YTaO4 (P21/c) / r2SCAN meta-GGA / energy above hull 21 meV/atom / cohesive energy 7.45 eV/atom / density 7.44 g/cm³ / formation energy with spin-orbit coupling -3.540 eV/atom [measured: YTaO4 (M' monoclinic, P2/c): formation enthalpy -2067 kJ/mol, or -3.571 eV/atom (powder, 298 K, oxide melt solution calorimetry with literature oxide enthalpies); YTaO4 (phase not stated): density 7.5 g/cm³ (Nb-activated phosphor)]